Calculated properties

According to r2SCAN+U, LaMnCrO₆ (space group P-31c, trigonal) has an electric field gradient Vzz at La of -6.65 ×10²¹ V/m², an asymmetry parameter of the electric field gradient at La of 0.00, a La quadrupolar coupling magnitude of 33.1 MHz, a highest pure quadrupole resonance frequency of lanthanum of 7.10 MHz, an electric field gradient Vzz at Mn of 0.23 ×10²¹ V/m² and an asymmetry parameter of the electric field gradient at Mn of 0.00. According to r²SCAN, Cr₃NbS₈ (space group R-3m, rhombohedral) has a ⟨q_Bader⟩(Cr) of 1.39 e, a ⟨q_Bader⟩(Nb) of 2.04 e and a ⟨q_Bader⟩(S) of -0.78 e. According to r²SCAN, Ba₄Sm₂Cu₂O₉ (space group P-4n2, tetragonal) has a total magnetic moment without the 4f contribution of 0.00 μB per formula unit. According to r²SCAN, Mg₄Ag₅Sn (space group P4/mmm, tetragonal) has an electric field gradient Vzz at Sn of -6.23 ×10²¹ V/m² and an asymmetry parameter of the electric field gradient at Sn of 0.00. At the HSE06 with spin–orbit coupling level, electrons in chalcopyrite MgSnAs2 (space group I-42d) shows a maximum S²σ/τ at 300 K of 1.2 ×10¹⁰ W/(m K² s), a maximum S²σ/τ at 600 K of 7.1 ×10¹⁰ W/(m K² s) and a maximum S²σ/τ at 900 K of 24 ×10¹⁰ W/(m K² s). At the r²SCAN level, Rh₂In₃ (space group P-3m1, trigonal) (remark: metallic, and in good metals electrons carry most of the heat) shows an electronic thermal conductivity LσT at 300 K (Wiedemann–Franz) of 48 W/(m K), a B/G of 2.75, a longitudinal elastic wave velocity (vl) of 4.49 km/s, a transverse sound velocity of 2.22 km/s, an average sound velocity of 2.49 km/s, a Debye characteristic temperature of 277 K and an amorphous limit of the lattice thermal conductivity of 0.69 W/(m K). According to optB88-vdW, SrLuZn₂Si₂ (space group P-3m1, trigonal) (in the unit cell of SrLaZn₂Si₂) has an electronic density of states near the Fermi level (within about 0.2 eV) of 0.474 states/eV per atom. According to r²SCAN, SrGa₂O₄ (space group P2₁/c, monoclinic) has a static εr of 11.3. Measurements on it find a static permittivity of 9.2 (ceramic, microwave frequency, sintered at 1275 C). According to r²SCAN, ZnAl3 (space group Cmmm) has an ωp of 10.39 eV, an rms electron group velocity at EF of 13.9 ×10⁵ m/s, a ρ·λ of 6.64 ×10⁻¹⁶ Ω m², a minimum plasma frequency of 10.27 eV, a maximum Drude plasma frequency of 10.50 eV and a ρ × λ (best axis) of 6.50 ×10⁻¹⁶ Ω m². At the r2SCAN+U level, the (010) surface of LuWO4 (space group P2/c) (ending in 2 O over Lu) shows an O surface-atom displacement along the outward normal, referenced to the slab center of 0.01 Å. According to GGA-PBEsol, Mn₂Fe₅Co (space group P-6m2, hexagonal) (remark: without LO-TO splitting) has a highest optical phonon frequency at Γ of 326 cm-1. At the r2SCAN+rVV10 level, RbAg₂PSe₄ (space group I-42m, tetragonal) shows an electric field gradient Vzz at Rb of 0.45 ×10²¹ V/m², an asymmetry parameter of the electric field gradient at Rb of 0.00, a Rb quadrupolar coupling magnitude of 1.47 MHz, a highest pure quadrupole resonance frequency of rubidium of 0.733 MHz, an electric field gradient Vzz at Ag of 7.77 ×10²¹ V/m² and an asymmetry parameter of the electric field gradient at Ag of 0.00. At the r²SCAN level, Ti4ZnSn (space group Pmmn) shows an electric field gradient Vzz at Zn of 1.82 ×10²¹ V/m², an asymmetry parameter of the electric field gradient at Zn of 0.06, a Zn quadrupolar coupling magnitude of 5.37 MHz, a highest pure quadrupole resonance frequency of zinc of 1.61 MHz, an electric field gradient Vzz at Sn of 10.5 ×10²¹ V/m² and an asymmetry parameter of the electric field gradient at Sn of 0.74. At the CAM-B3LYP level, NaCuAl2O4 (space group R-3m) (1 + 1 superlattice) shows a median optical transition energy E_med of 17.92 eV. According to r²SCAN, Na₂BeGeCl₆ (space group R3, rhombohedral) has a Fröhlich coupling constant αh of 12 and an electron Fröhlich coupling constant of 5.8. According to HSE, LiGaSe₂ (space group P-4m2, tetragonal) has a calculated direct band gap of 2.357 eV. When LiGaSe2 (Pna21) is measured, the band gap is 3.66 eV (at 80 K, from the optical absorption edge, on a single crystal). According to r²SCAN, Na₂Sc₂Sb₂O (space group I4/mmm, tetragonal) has an electric field gradient Vzz at Na of 0.06 ×10²¹ V/m², an asymmetry parameter of the electric field gradient at Na of 0.00, a Na quadrupolar coupling magnitude of 0.154 MHz, a highest pure quadrupole resonance frequency of sodium of 0.077 MHz, an electric field gradient Vzz at Sc of -2.78 ×10²¹ V/m² and an asymmetry parameter of the electric field gradient at Sc of 0.70. According to HSE06 with spin–orbit coupling, SrCaMgSbP (space group Cmc21) has an equilibrium electron-hole pair density of the undoped crystal at 900 K of 1.1e+16 cm⁻³. At the r²SCAN level, Y4AlGe4 (space group C2/m) shows an occupation n_4p per Ge atom of 3.0 and an EF-referenced center of mass of the occupied Ge 4p partial DOS of -2.74 eV. At the GGA-PBEsol level, TaRuAgNi (space group Pmmm, orthorhombic) shows a lowest zone-center optical phonon frequency (negative if imaginary) of 102.2 cm-1, an e-ph coupling constant of 0.091 and an electron mean free path (EMFP) at 300 K of 32.32 nm. At the r²SCAN level, Pd7Tl (space group P4/mmm) shows a K0 of 166 GPa. According to SevenNet-l3i5 (machine-learned potential), the ThCu₂P₂(11-20) surface (space group P-3m1, trigonal) (4.0-Å-thick slab) has an E_surf of 0.86 J/m^2. According to r²SCAN, Ba₂TeO₅ (space group C2, monoclinic) has an electron mass parallel to the c-axis of 0.55 m_0, a conduction-band effective mass along b of 0.61 m_0 and an electron effective mass perpendicular to the bc plane of 0.68 m_0. At the r2SCAN+rVV10 level, amorphous hafnium yttrium aluminum oxynitride (Hf₀.₅₄Y₀.₃₈Al₀.₀₈O₁.₃₀₉N₀.₃₀₇) (remark: a learned potential made the glass; this method failed its lab check; its conductivities tend to be low) shows an Allen–Feldman (AF) thermal conductivity at T = 300 K of 0.797 W/(m K) and a Dth at 300 K of 0.337 mm²/s. According to r²SCAN, TiVMo₂ (space group F-43m, cubic) has a ⟨q_Bader⟩(Ti) of 1.10 e, a ⟨q_Bader⟩(V) of 0.45 e and a ⟨q_Bader⟩(Mo) of -0.78 e. At the r2SCAN+rVV10 level, Re(0001) on NiGe(210) (MnP structure) shows a work of separation of 3.65 J/m^2, an adhesion work (no more than twice the surface energy of the metal) of 3.65 J/m^2, a Young's contact angle of 82 degrees and an interface distance d_int of 1.96 Å. At the r²SCAN level, the Ca₇NbSi₂N₉(1 0 1) surface (space group P2₁/m, monoclinic) (top layer N, then Ca, from the bulk band edges) shows a surface electron affinity of 1.26 eV. According to r2SCAN with HSE06 band edges, Hg vacancy in Ag2HgSiS4 (space group I-42m) has a ZPL of the conduction-band-to-defect transition (initial charge state 0) of 1.03 eV, an E_rel (e⁻ capture at q = 0) of 1.98 eV, a mean phonon energy of the q → q − 1 electron-capture transition with q = 0 of 12 meV, a Huang–Rhys factor (lower bound) for electron capture in the 0 charge state of 164.2 and a classical barrier for nonradiative electron capture in the 0 charge state of 0.11 eV. According to r2SCAN+rVV10, orthorhombic SiP (T/K = 300) has a percentage ratio of third-order to harmonic forces under classical thermal sampling of 14, a percent of heat-carrying phonon scattering due to four-phonon processes of 5 and an off-diagonal contribution to lattice thermal conductivity in percent of 0.00. At the r²SCAN level, IrSi₂ (space group Fm-3m, cubic) shows a DOS at EF with SOC of 0.28 per eV per atom and an E_coh (SOC) of 5.76 eV atom⁻¹. At the r2SCAN+U level, AgCrO4 (space group P-1) shows a K0 of 33 GPa. At the r2SCAN+U level, K₃Fe₂O₄ (space group Fdd2, orthorhombic) shows a mean atomic volume of 15.9 A^3/atom. As measured, K3Fe2O4 (Fddd) has a volume of 16.22 Å³/atom (diffraction).